DFT results

With DFT-r2SCAN, we obtain for FrUTaO6 (space group P4_1, no. 76) a D_calc of 7.70 g cm⁻³ and an energy above the convex hull of competing phases of -35 meV atom⁻¹.
Calculations on cubic perovskite KMgH3 with HSE06+D3 yield a volume of 12.0 Å³ per atom. As measured, it has a volume of 13.04 Å³/atom (diffraction).
Calculations on alpha-Sn (+1.5% isotropic strain within the (110) plane) with PET-OMAD-S (machine-learned potential) yield a volume of 35.5 Å³ per atom. In experiments on unstrained Sn (Fd-3m), the volume is 34.19 Å³/atom (diffraction).
With r2SCAN+rVV10, we obtain for BiAuSe2 (space group R-3m, no. 166) a volume of 31.6 Å³ per atom.
Calculations on ordered GaP0.75As0.25 (space group P-4m2, no. 115) with DFT-PBEsol (remark: without LO-TO splitting) yield a highest-frequency Γ mode without LO–TO splitting of 372 cm^-1.
Calculations on CaUIr2 (space group R-3m, no. 166) with DFT-PBE yield a theoretical energy band gap of 0.00 eV.
Calculations on CaMn2Sb2 (space group P-3m1, no. 164) with DFT-r2SCAN yield a D_calc of 4.95 g cm⁻³, an energy above the convex hull of competing phases of -74 meV atom⁻¹ and a crystal binding energy relative to isolated atoms of 3.37 eV/atom.
With DFT-HSE06, we obtain for CsAuF4 (space group I4/mcm, no. 140) a theoretical energy band gap of 4.82 eV.
Calculations on Nd2Co2SiC (space group Immm, no. 71) with DFT-PBE yield a formation energy per atom of -0.46 eV/atom.
Calculations on Hf3PdH2 (space group Pmmm, no. 47) with PBEsol with the coupling to phonons yield a Sommerfeld coefficient of 15.45 mJ/(mol K²).
Calculations on TiSi2C3 (space group I-4m2, no. 119) (+0.5% isotropic strain within the (001) plane) with DFT-HSE06 yield a theoretical energy band gap of 1.66 eV.
Calculations on Pd6Pt9P2 (space group R-3) with DFT-r2SCAN yield a D_calc of 15.73 g cm⁻³, an energy above the convex hull of competing phases of 33 meV atom⁻¹, a crystal binding energy relative to isolated atoms of 5.06 eV/atom and a DOS at E_F of 0.57 per eV per atom.
With DFT-PBEsol, we obtain for Na2HgO2 (space group I4/mmm, no. 139) (remark: doubtful) a directionally averaged hole effective mass (harmonic mean) of 1.844 m_0.
With r2SCAN+rVV10, we obtain for Mg4ReN5 (space group I4/m, no. 87) a D_calc of 6.00 g cm⁻³ and a crystal binding energy relative to isolated atoms of 4.69 eV/atom.
With DFT-PBEsol, we obtain for NiTi2S4 (space group Fd-3m, no. 227) a formation energy per atom of -1.24 eV/atom.
With r2SCAN+rVV10, we obtain for Ca2HfS4 (space group Cmmm, no. 65) a magnetic moment per atom of 0.00 μB per atom.
Calculations on a freestanding sheet of SbBr3 (space group C2/m, no. 12) (1-layer slab) with PBE+D3(BJ) yield a cleaving energy of 0.18 J m⁻².
Calculations on wurtzite AlSb (space group P63mc) with PET-OMAD-S (machine-learned potential) yield a volume of 29.1 Å³ per atom. Measurements on AlSb (F-43m) find a volume of 28.86 Å³/atom (diffraction).
With PBE+D3(BJ), we obtain for InAl2N3 (space group Immm, no. 71) (in the GaAl2N3 lattice) an electron band mass of 0.37 m_0.
With HSE06@PBE, we obtain for cubic CdS (space group F-43m, no. 216) (-2.4% isotropic strain within the (001) plane) a theoretical energy band gap of 1.99 eV. Measurements on unstrained CdS (zincblende, F-43m) find a band gap of 2.53 eV (0 K, direct).
With DD-r2SCANH, we obtain for LiScTiO4 (space group P4_122, no. 91) a DD-r²SCANH E_g(min. direct) − E_g(fundamental) of 0.00 eV.
With rVV10, we obtain for Ga2Se2Te (space group R-3m, no. 166) an incompressibility of 38 GPa.
Calculations on MgAgP (space group F-43m) with DFT (LDA) yield a lowest optical-branch frequency at the BZ center (negative for an imaginary mode) of 187.0 cm^-1.
Calculations on L12 YPt3 (space group Pm-3m, no. 221) with PET-OMAD-S (machine-learned potential) yield a lowest optical-branch frequency at the BZ center (negative for an imaginary mode) of 121.9 cm^-1.